DFT results

When electrons in BaMgGe [P4/nmm] is calculated with HSE06 with spin–orbit coupling, the Seebeck coefficient S at T = 900 K and doping concentration 1e+18 cm⁻³ is 31 μV/K, the Seebeck coefficient S at T = 900 K and doping concentration 1e+19 cm⁻³ is 30 μV/K, the Seebeck coefficient S at T = 900 K and doping concentration 1e+20 cm⁻³ is 17 μV/K and the Seebeck coefficient S at T = 900 K and doping concentration 1e+21 cm⁻³ is -52 μV/K. When RhNbO₄ [P2/c] (for T = 300 K) is calculated with r2SCAN meta-GGA, the median mean free path of heat-carrying phonons is 61 nm, the median group velocity of heat-carrying phonons is 3.5 km s⁻¹ and the median τph (heat carriers) is 14 ps. When Te₂SO₇ [Pmn2₁] is calculated with r2SCAN meta-GGA, the Fröhlich binding energy for holes is 265 meV and the Fröhlich polaron binding energy Ep (electron) is 221 meV. When RhCuAl₂ [P6₃mc] is calculated with DFT (PBEsol) (remark: without LO-TO splitting), the highest Γ-point phonon frequency is 372 1/cm. When Ca₄MgTe₅ [R3̄m] is calculated with r2SCAN+rVV10, the one-dimensional rms displacement of Ca atoms at 0 K is 0.054 Å, the one-dimensional rms displacement of Mg atoms at 0 K is 0.069 Å and the one-dimensional rms displacement of Te atoms at 0 K is 0.040 Å. We ran r2SCAN meta-GGA on Sr3(AsO4)2 [R-3m] and found that its mean Bader atomic volume of strontium is 16.4 Å^3, its mean Bader atomic volume of arsenic is 7.4 Å^3 and its mean Bader atomic volume of oxygen is 14.6 Å^3. When Cu₂ZrTe₃ [C2/m] (6 GPa) is calculated with DFT (PBEsol) (remark: without LO-TO splitting), the highest Γ-point phonon frequency is 256 1/cm. When Co₃Ge [Pm3̄m] is calculated with LAK, the volume is 12.6 Å³/atom. We ran r2SCAN meta-GGA on SmRhBi [Pnma] and found that its Fermi-level DOS projected onto Sm 5d orbitals (per eV per Sm atom) is 0.52, its Fermi-level DOS projected onto Rh 4d orbitals (per eV per Rh atom) is 0.62, its Fermi-level DOS projected onto Bi 6s orbitals (per eV per Bi atom) is 0.030 and its Fermi-level DOS projected onto Bi 6p orbitals (per eV per Bi atom) is 0.38. We ran r2SCAN meta-GGA on CuAlTe2 [I-42d] and found that its shear modulus is 27.2 GPa and its tensile modulus is 70.3 GPa. We ran r2SCAN meta-GGA on La₂Ru₂In [Immm] and found that its average Bader charge of La is 1.29 e, its average Bader charge of Ru is -1.16 e and its average Bader charge of In is -0.27 e. We ran r2SCAN with hybrid band edges on the a-GeO₂/InAs insulator-semiconductor interface (remark: a learned potential made the glass; this method failed its lab check) and found that its barrier height for electrons going from InAs to GeO₂ is 2.138 eV and its barrier height for holes going from InAs to GeO₂ is 4.271 eV. When CuFeP₂O₇ [P1] is calculated with r2SCAN+U, the largest spin magnetic moment in an atom-centered sphere is 3.58 μB. When AuSn₂ [Pbca] is calculated with r2SCAN+rVV10, the ΔEf is -0.11 eV per atom. When AuSn2 (Pbca) is measured, the formation enthalpy is -42.43 kJ/mol (ε, 273 K). We ran r2SCAN meta-GGA on BaSrCaAg [P4mm] and found that its silver electric field gradient (EFG) asymmetry parameter is 0.00. We ran r2SCAN+rVV10 on Pd(NH₃)₄Cl₂·4NH₃ [P2₁/c] and found that its me* (DOS) is 11 m0, its electron effective density of states (Nc) at 300 K is 9.1e+20 per cm³, its energy separation between the two lowest conduction bands is 0.00 eV, its hole DOS effective mass is 22 m0, its valence band effective density of states Nv at 300 K is 2.7e+21 per cm³ and its energy spacing of the two uppermost valence bands is 0.00 eV. When LiHgO [C2/m] is calculated with r2SCAN with spin–orbit coupling, the valence-band spin-splitting energy is 0.00 meV, the α (VB spin splitting) is 0.00 eV Å, the SOC-induced conduction-band spin splitting is 0.00 meV and the conduction band spin splitting parameter αc is 0.00 eV Å. We ran DD-RSH-CAM on a substitutional Br impurity at the Se site in Ba₂B₄Se₁₃ [P2₁/c] (reduced coordinates (0.46, 0.23, 0.94), position 4e) and found that its (+/0) thermodynamic transition level above the valence band edge is 1.15 eV, its donor ionization energy (+/0) is 1.56 eV, its acceptor ionization energy (0/−) is 1.24 eV and its (0/−) thermodynamic transition level below the conduction band edge is 1.47 eV. When I4/mcm CuAl₂(110) with a P6₃/mmc La(0001) overlayer, fit 3 is calculated with r2SCAN+rVV10, the interfacial work of separation is 2.40 J m⁻², the smallest cross-interface atomic separation is 2.89 Å and the work function of La minus that of CuAl₂ is -1.06 eV. When Zn₅Te₄Se [P3m1] is calculated with r2SCAN shifted to the HSE06 gap with spin–orbit coupling, the calculated energy difference ΔE (absorption onset minus band gap) is 0.49 eV, the absorption threshold for vertical transitions at α = 10 μm⁻¹ is 3.43 eV, the α at 589 nm (direct transitions only) is 1.1 per μm and the photovoltaic efficiency limit of a 0.5 μm film from direct optical transitions is 18.2 %. We ran r2SCAN meta-GGA on V2FeAl [I4/mmm] and found that its shortest Fe–Al distance is 2.53 Å, its shortest V–Fe distance is 2.54 Å and its shortest V–V distance is 2.62 Å. We ran r2SCAN meta-GGA on a substitutionally disordered alloy of Cu₂ZnSi₀.₁₂₅Sn₀.₈₇₅S₄ [Pmn2₁] and found that its alloy mixing energy E_mix is 3.4 meV/atom, its alloy interaction parameter is 0.246 eV per shared site, its mass density is 4.54 g/cm^3 and its volume in excess of the Vegard's law prediction is 0.0 %. When CeS [Fm-3m] is calculated with r2SCAN meta-GGA, the mean Bader atomic volume of cerium is 21.7 Å^3 and the mean Bader atomic volume of sulfur is 27.3 Å^3. When melt-quenched amorphous 33.1In₂O₃·62.1SnO₂·4.8Ga₂O₃ is calculated with r2SCAN+rVV10 (remark: a learned potential made the glass; this method failed its lab check; its conductivities tend to be low), the harmonic (Allen-Feldman) thermal conductivity at 600 K is 0.914 W/m·K. We ran r2SCAN+rVV10 with HSE06 band edges on Ta on Hf's site in HfS2 [R-3m] (in the growth that favours it most) (remark: further charges may be stable) and found that its formation energy in the +1 charge state with the Fermi level at the valence band maximum is -0.67 eV and its formation energy in the -1 charge state with the Fermi level at the valence band maximum is 2.61 eV. We ran DFT-LDA on BeHg₃Te₄ [Amm2] and found that its volume is 30.3 Å³/atom. When Tl₂Ni₂O₅ [P4/mmm] is calculated with r2SCAN+U, the principal component of the electric field gradient at the nickel site is 4.05 ×10²¹ V/m², the nickel electric field gradient (EFG) asymmetry parameter is 0.00, the Ni NQCC (absolute value) is 15.9 MHz and the frequency of the uppermost Ni NQR line is 7.93 MHz. When YClBr₂ [C2/m] ((001) biaxial strain, ε = +0.75%) is calculated with DD-r2SCANH, the calculated minimum direct band gap is 7.066 eV. When mobile holes (h⁺) in HoIrSi₃ [I4mm] is calculated with r2SCAN with spin–orbit coupling (remark: The undoped crystal's own electrons and holes change the coefficient by 10 μV/K or more up to 10²¹ per cm³ at 300 K, up to 10²¹ at 600 K and up to 10²¹ at 900 K, and the second set's often at heavier doping and lower temperature too. Those values hang on the overlap, and on giving electrons and holes the same relaxation time. In the DFT code and without spin-orbit coupling, HSE06 gives these bands no gap), the maximum S²σ/τ at 300 K is 0.19 ×10¹⁰ W/(m K² s), the maximum S²σ/τ at 600 K is 0.57 ×10¹⁰ W/(m K² s) and the maximum S²σ/τ at 900 K is 0.95 ×10¹⁰ W/(m K² s). When Hf₂ZrCu₄Si₄ [Immm] is calculated with r2SCAN meta-GGA, the average Bader charge of Hf is 1.59 e, the average Bader charge of Zr is 1.49 e, the average Bader charge of Cu is -0.42 e and the average Bader charge of Si is -0.75 e. When ZnN6 [P21/c] (+1.5% biaxial strain in the (100) plane) is calculated with r2SCAN+D3(BJ), the cell length a is 3.429 Å, the unit-cell parameter b is 16.35 Å, the unit-cell parameter c is 7.420 Å, the mass density is 2.579 g/cm^3, the average nearest-neighbor distance is 1.278 Å and the minimum first-shell coordination distance d_min of Zn is 1.976 Å. Experimentally, ZnN6 (P21/c) has a = 3.459, b = 16.261 Å (experimental cell quoted from ICSD 430428, on the paper's own axes). We ran HSE06 hybrid DFT on MgInAl [Imma] and found that its ΔEf is 0.08 eV per atom.